Simulation summary

- tetragonal Nb-Mn-Ni compound NbMn₄Ni₁₅ (P4/mmm, no. 123): r²SCAN net magnetization 1.10 Bohr magnetons per atom
- orthorhombic CrPoCl (Pmmn, no. 59): r2SCAN+rVV10 net magnetization 0.00 Bohr magnetons per atom
- rhombohedral sodium lanthanum uranium telluride (Na₃La₃UTe₈) (R3̄m, no. 166): r2SCAN+rVV10 net magnetization 0.13 Bohr magnetons per atom
- MgCrTe2 (P-3m1): r²SCAN net magnetization 1.00 Bohr magnetons per atom
- tetragonal Gd-Fe-Al compound GdFe₄Al₈ (I4/mmm, no. 139): r²SCAN net magnetization 0.00 Bohr magnetons per atom
- tetragonal iron aluminum silicide (Fe₅AlSi₄) (P4/mmm, no. 123): r²SCAN net magnetization 0.00 Bohr magnetons per atom
- tetragonal manganese rhodium oxide (MnRhO₄) (I4₁md, no. 109): r²SCAN net magnetization 0.00 Bohr magnetons per atom
- monoclinic ordered BeGe₀.₄Si₀.₆N₂ (P2₁, no. 4): r²SCAN net magnetization 0.00 Bohr magnetons per atom
- monoclinic ordered MgGe₀.₅Si₀.₅N₂ (Pc, no. 7): r2SCAN+rVV10 net magnetization 0.00 Bohr magnetons per atom
- Pd2Pt2NiCu3 (P4/mmm), 2 + 2 superlattice: r²SCAN net magnetization 0.22 Bohr magnetons per atom
- rhombohedral strontium hafnium arsenide (SrHfAs₂) (R3̄m, no. 166): r²SCAN net magnetization 0.00 Bohr magnetons per atom
- orthorhombic europium lutetium oxide (EuLu₂O₄) (Pnma, no. 62): r²SCAN (remark: the magnetic order is undecided) net magnetization 0.00 Bohr magnetons per atom [observed: saturation moment per atom = 1 μB (powder, in a saturating field, 1.8 K, SQUID magnetization to 5 T)]
- rhombohedral silver rhodium chloride (Ag₂RhCl₆) (R3̄, no. 148): r2SCAN+rVV10 net magnetization 0.11 Bohr magnetons per atom
- NiAs-type CrTe (P6₃/mmc, no. 194): MS-PBEl net magnetization 2.00 Bohr magnetons per atom [observed: saturation moment per atom = 1.2 μB (hexagonal pyrrhotite structure, 0 K)]
- Pa2CHTe2 (Ibam): r²SCAN net magnetization 0.17 Bohr magnetons per atom
- orthorhombic Sc₂TeS₂ (Immm, no. 71): HSE06+D3 net magnetization 0.00 Bohr magnetons per atom
- hexagonal Sc-Al compound Sc₂Al (P6₃/mmc, no. 194): r2SCAN+D3 net magnetization 0.26 Bohr magnetons per atom
- tetragonal zirconium nickel ruthenium boride (ZrNiRu₂B) (P4/mmm, no. 123): r²SCAN net magnetization 0.18 Bohr magnetons per atom
- tetragonal neptunium palladium germanide (NpPd₂Ge₂) (I4/mmm, no. 139): r²SCAN net magnetization 0.00 Bohr magnetons per atom
- hexagonal hafnium tin carbide (Hf₄SnC₃) (P6₃/mmc, no. 194): PBEsol net magnetization 0.00 Bohr magnetons per atom
- rutile VO₂ (P4₂/mnm, no. 136), (100) slab, 6.8 Å slab: PBEsol+U net magnetization 0.33 Bohr magnetons per atom
- BaOsTeO6 (P312): r²SCAN net magnetization 0.00 Bohr magnetons per atom
- orthorhombic Fe-Co-Zn compound Fe₅CoZn₂ (Pbam, no. 55): LDA (VWN) net magnetization 1.73 Bohr magnetons per atom
- monoclinic sodium calcium tin chloride (NaCaSnCl₅) (Cm, no. 8): r2SCAN+rVV10 net magnetization 0.00 Bohr magnetons per atom
- monoclinic yttrium indium sulfide (YIn₃S₆) (P2₁/m, no. 11): HSE06+D3 net magnetization 0.00 Bohr magnetons per atom
- rhombohedral uranium hafnium nitride (UHf₃N₄) (R3̄m, no. 166): r²SCAN net magnetization 0.26 Bohr magnetons per atom
- tetragonal Fe-Co-Li compound FeCo₅Li₂ (I4/mmm, no. 139), uniaxial [100] strain of -2.4%: LDA net magnetization 1.19 Bohr magnetons per atom
- monoclinic cesium tin telluride (Cs₃SnTe₃) (C2/c, no. 15): r2SCAN+rVV10 net magnetization 0.00 Bohr magnetons per atom
- orthorhombic Co-Pd compound Co₃Pd₅ (Pmm2, no. 25): r²SCAN net magnetization 0.95 Bohr magnetons per atom
- tetragonal Sc-Mg-Hf-Fe compound ScMgHfFe (P4mm, no. 99): r²SCAN net magnetization 0.24 Bohr magnetons per atom
- Mn2FeSn (F-43m): TM net magnetization 1.93 Bohr magnetons per atom [observed: Mn2FeSn (alloy, P63/mmc): saturation moment per atom = 1.045 μB (5 K, neutron powder diffraction)]
- monoclinic K₂Mn₂Si₃O₉ (Pc, no. 7): r2SCAN+U net magnetization 0.00 Bohr magnetons per atom